compound & space group & system & theory & remark & result & measured \\
\hline
orthorhombic CdCu$_{2}$GeSe$_{4}$ & - & Ge$_\text{Cu}$, optimal growth conditions for forming the defect & r²SCAN with HSE06 band edges & - & formation energy for E$_{F}$ in the middle of the band gap 1.25 eV & - \\
ScSe$_{3}$Si & P-31m & - & HSE06+D3 & - & theoretical minimum vertical band gap 2.012 eV; arithmetic mean of the Voigt and Reuss shear moduli 15.03 GPa; VRH Young's modulus 37.43 GPa; c$_{11}$ 101.1 GPa; c$_{12}$ 22.85 GPa; c$_{13}$ 4.83 GPa & - \\
tetragonal BaCoS$_{2}$ & - & - & PBEsol+DMFT & - & largest paramagnetic-state d-shell local moment at long times 1.318 μB; maximum instantaneous local moment of a d shell 1.797 μB; effective mass enhancement 3.146 & - \\
AgCu$_{4}$I$_{5}$(211) slab & I-4 & - & r2SCAN & - & surface energy σ 0.2 J m⁻² & - \\
NbW2S4Te2 & Cm & sheet, 2 layers & rVV10 & - & cleavage energy E$_{cl}$ 0.5 J m⁻² & - \\
Ba$_{3}$PSb$_{2}$ & P-62m & p-type conduction & r²SCAN + spin-orbit coupling & The undoped crystal's own electrons and holes change the coefficient by 10 μV/K or more up to 10¹⁹ per cm³ at 600 K and up to 10²⁰ at 900 K, and the second set's often at heavier doping and lower temperature too. Those values, of which some even have their sign reversed, hang on the gap, and on giving electrons and holes the same relaxation time. r2SCAN usually makes a gap too narrow. HSE06 gives these bands a gap of 0.62 eV & Seebeck coefficient at 600 K and a carrier concentration of 1e+18 cm⁻³ -148 μV K⁻¹; Seebeck coefficient at 600 K and a carrier concentration of 1e+19 cm⁻³ 302 μV K⁻¹; Seebeck coefficient at 600 K and a carrier concentration of 1e+20 cm⁻³ 165 μV K⁻¹; Seebeck coefficient at 600 K and a carrier concentration of 1e+21 cm⁻³ 49 μV K⁻¹ & - \\
SiW(201) slab & P2$_{1}$3 & - & r2SCAN & - & work function 4.6 eV & - \\
CrO$_{5}$Sr$_{2}$ & C2/m & - & r²SCAN + spin-orbit coupling & The undoped crystal's own electrons and holes change the coefficient by 10 μV/K or more up to 10¹⁹ per cm³ at 900 K, and the second set's often at heavier doping and lower temperature too. Those values hang on the gap, and on giving electrons and holes the same relaxation time. r2SCAN usually makes a gap too narrow. HSE06 gives these bands a gap of 2.13 eV & intrinsic thermopower at 600 K 696 μV K⁻¹; intrinsic thermopower at 900 K 515 μV K⁻¹ & - \\
CuP$_{2}$ScZn & P3m1 & - & r2SCAN & - & mass per unit volume 4.82 g/cm^3; energy relative to the most stable decomposition products -21 meV/atom; cohesive energy (E$_{coh}$) 4.06 eV per atom & - \\
AuRbS & P-6m2 & - & LDA & - & atomic volume 25 Å^3/atom & AuRbS (Cmcm): volume = 29.63 Å³/atom (diffraction) \\
C$_{12}$H$_{10}$CuIN$_{4}$ & P-1 & - & r²SCAN+rVV10 shifted to the HSE06 gap & - & direct optical absorption onset E$_{onset}$ at 1 μm⁻¹ 3.43 eV; theoretical blueshift of the absorption onset from the bandgap 0.09 eV; direct optical absorption onset E$_{onset}$ at 10 μm⁻¹ 4.22 eV; 589 nm absorption coefficient due to k-conserving transitions 0.00 per μm; ideal solar cell efficiency for a 0.5 μm thick absorber with direct absorption only 1.6 % & - \\
ordered Hf$_{0.4}$Zr$_{0.6}$B$_{2}$(10-15) slab & P6/mmm & - & r2SCAN & - & work function 4.1 eV & - \\
TlUH2Br8 & P-1 & - & HSE06 & - & theoretical energy gap 2.6 eV & - \\
HgFeHF6 & P1 & - & r²SCAN+U & - & distance between the nearest hydrogen and fluorine atoms 1.04 angstrom; distance between the nearest iron and fluorine atoms 1.87 angstrom; distance between the nearest mercury and fluorine atoms 2.22 angstrom & - \\
Cs$_{3}$O$_{3}$Sb & P2$_{1}$3 & - & r²SCAN+rVV10 & - & c$_{v}$ at 298 K 0.274 J/g·K & - \\
Tl3SBr & C2/m & - & r²SCAN+rVV10 & - & normalized first moment of the occupied Br 4p projected density of states about the VBM -3.06 eV & - \\
CsH$_{3}$O$_{6}$P$_{2}$ & P-1 & - & r2SCAN & - & E$_{f}$ -1.8 eV per atom & - \\
Fe$_{32}$O$_{35}$ & P1 & - & r²SCAN+U & - & G 56 GPa; Young's modulus of elasticity 149 GPa & - \\
MgCu3Al2 & P4/mmm & - & r2SCAN & - & magnitude of e²qQ/h at the Al site 0.847 MHz; highest nuclear quadrupole resonance frequency of aluminum 0.254 MHz & - \\
AsCoNi & P-62m & - & r2SCAN & - & electronic density of states near the Fermi level (within about 0.4 eV) 0.799 states/eV per atom & - \\
cadmoselite (CdSe) & - & Cd$_\text{i}$ & DD-RSH-CAM & further charges may be stable & ZPL for capture of a valence-band hole (initial charge state +1) 1.83 eV; E$_{rel}$ (h⁺ capture at q = +1) 0.50 eV; average vibrational quantum for hole capture by a center of charge +1 17 meV; lower limit on the Huang–Rhys factor for hole capture by a center of charge +1 29.4; classical barrier height E$_{b}$ for nonradiative h⁺ capture at q = +1 0.87 eV; free-to-bound emission peak (radiative hole capture, initial q = +1) 1.33 eV & - \\
Ba$_{6}$O$_{18}$PtRu$_{3}$Y$_{2}$ & P3m1 & - & r²SCAN and HSE06 & - & low-frequency dielectric constant 24 & - \\
Sr2Pd2Bi3 & Cmcm & - & r²SCAN+rVV10 & - & average QTAIM atomic volume of Sr 20.0 Å^3; average QTAIM atomic volume of Pd 21.9 Å^3; average QTAIM atomic volume of Bi 36.2 Å^3 & - \\
Heusler Co$_{2}$FeSi & - & - & PBEsol & - & mass per unit volume 7.863 g/cm^3; ⟨d$_{NN}$⟩ 2.401 angstrom; a 5.545 angstrom; mean separation ⟨d⟩ between silicon and its 8 closest neighbors 2.401 angstrom & a = 5.64 Å (L2_1 Heusler, powder X-ray diffraction) \\
GaI$_{6}$K$_{2}$Tl$_{3}$ & C2/m & - & r²SCAN+rVV10 & - & distance between the nearest gallium and iodine atoms 3.30 angstrom; distance between the nearest potassium and iodine atoms 3.44 angstrom; distance between the nearest thallium and iodine atoms 3.46 angstrom & - \\
CoPtNi6Si8 & Pm & -2% biaxial strain in the (001) plane & r2SCAN & - & electronic density of states near the Fermi level (within about 0.4 eV) 0.259 states/eV per atom; strain energy E$_{s}$ 8.397 meV/atom; mean biaxial stress (tension positive) -5.082 GPa & - \\
BaEr$_{2}$Se$_{4}$ & Pnma & - & r²SCAN+rVV10 & - & C11 95.6 GPa; C12 32.8 GPa; C13 37.5 GPa; C22 108 GPa; C23 44.2 GPa; C33 105 GPa & - \\
cubic C (111) with a Ca$_{3}$SiO (100) overlayer & - & - & r²SCAN+rVV10 & - & shortest nearest-neighbor distance across the interface 1.96 angstrom & - \\
BaCrN$_{3}$ & P2$_{1}$/m & - & r2SCAN & - & average QTAIM charge of Ba 1.49 e; average QTAIM charge of Cr 1.57 e; average QTAIM charge of N -1.02 e & - \\
Br$_{6}$SnU & P-1 & - & r²SCAN+rVV10 & - & convex hull distance ΔE$_{hull}$ 17 meV/atom; cohesive energy (E$_{coh}$) 3.60 eV per atom; mass per unit volume 4.79 g/cm^3; formation enthalpy with spin-orbit coupling -1.297 eV per atom & - \\
C$_{18}$H$_{30}$CdN$_{4}$O$_{6}$S$_{2}$ & P-1 & - & r²SCAN+rVV10 & - & energy offset between the first and second valence bands 0.39 eV & - \\
ordered Si$_{0.5}$Ge$_{0.5}$ & P3m1 & at p = 1.5 GPa & HSE06 & - & atomic volume 21 Å^3/atom & - \\